First-principles data

Compound	Symmetry	Case	Functional	Result
RbCdGaF6	Imma	-	r2SCAN	formation energy -2.83 eV/atom
HgZnAsI	Pmma	H_i center	the study of a defect (r2SCAN+rVV10, against HSE06's band edges)	defect formation energy E_f (EF at midgap, most favorable chemical potentials) 1.15 eV
Ag2ZnCl4	Fd-3m	-	a hybrid's calculation of manganese's light (HSE06 ΔSCF on r2SCAN+U's structure, scaled to measurement)	Mn²⁺ photoluminescence (PL) energy 2.36 eV
InUBr6	C2/m	-	r2SCAN+rVV10	shortest U–Br bond length 2.68 Å; shortest In–Br bond length 3.10 Å